Within r2SCAN+rVV10, rhombohedral In4SnGeS8 (R3m, No. 160) is found to have a compression modulus of 61 GPa.
monoclinic NaHSe (C2/m, No. 12) was studied in r2SCAN+D3(BJ), where its strong-absorption onset (α = 10 μm⁻¹) equals 4.223 eV, its optical reflectivity at a wavelength of 589 nm equals 9.262 %, its refractive index at 589 nm equals 1.875, its extinction coefficient κ (λ = 589 nm) equals 0.000 and its refractive index at 193 nm equals 1.778.
orthorhombic Sc4GaS2 (Cmcm, No. 63) was studied in r2SCAN, where its elastic stiffness constant C11 equals 150 GPa, its elastic stiffness constant C12 equals 73.5 GPa, its elastic stiffness constant C13 equals 46.0 GPa, its elastic stiffness constant C22 equals 131 GPa, its elastic stiffness constant C23 equals 67.6 GPa and its elastic stiffness constant C33 equals 160 GPa.
tetragonal LuRu2P2 (I4/mmm, No. 139) was studied in r2SCAN, where its cell volume per atom equals 15 Å³/atom.
Ba2Mg3Cd (P63/mmc) was studied in r2SCAN, where its worst-axis resistivity scaling figure of merit ρ_0 × λ equals 40.6 ×10⁻¹⁶ Ω m².
A (11-20)-oriented surface of rhombohedral CHP (R3m, No. 160) was studied in r2SCAN+rVV10, where its surface ionisation energy equals 4.8 eV.
monoclinic SiO2 (P21/c, No. 14) was studied in optPBE-vdW, where its cell volume per atom equals 14 Å³/atom. Experiment gives SiO2 (P3221) a volume of 13.03 Å³/atom (diffraction).
orthorhombic LiAc4AgO8 (Cmmm, No. 65) was studied in r2SCAN, where its hole effective mass along a equals 1.7 m_0, its hole effective mass along the c axis equals 1.8 m_0 and its hole effective mass along b equals 3.1 m_0.
Within r2SCAN+SOC, p-type carriers in orthorhombic CaMgSi (Pnma, No. 62) (remark: The undoped crystal's own electrons and holes change the coefficient by 10 μV/K or more up to 10¹⁸ per cm³ at 300 K, up to 10¹⁹ at 600 K and up to 10²⁰ at 900 K, and the second set's often at heavier doping and lower temperature too. Those values, of which some even have their sign reversed, hang on the gap, and on giving electrons and holes the same relaxation time. r2SCAN usually makes a gap too narrow. HSE06 gives these bands a gap of 0.29 eV) is found to have a (PF/τ)_max (300 K) of 5.3 ×10¹⁰ W/(m K² s), a (PF/τ)_max (600 K) of 19 ×10¹⁰ W/(m K² s) and a (PF/τ)_max (900 K) of 35 ×10¹⁰ W/(m K² s).
Within r2SCAN, hexagonal YPdAs (P63/mmc, No. 194) is found to have a cell volume per atom of 20 Å³/atom.
rhombohedral CaCu6Ga12 (R-3m, No. 166) was studied in r2SCAN, where its 450 nm reflectance equals 77 %, its 550 nm reflectance equals 79 %, its 633 nm reflectance equals 80 % and its 650 nm reflectance equals 80 %.
monoclinic CsNaCoCl4 (P21/m, No. 11) was studied in r2SCAN+U+rVV10, where its Curie-Weiss temperature θ_CW equals -3.8 K.